DFT results

formula; space group; system; method; V/N [Å³ per atom]; measured
BaMgAgAl; R3m; -; r2SCAN meta-GGA; 29.6; -
RbScO2; P63/mmc; at p = 3 GPa; BEEF-vdW; 14.8; RbScO2 (P63/mmc) at ambient pressure: volume 14.63 Å³/atom (diffraction)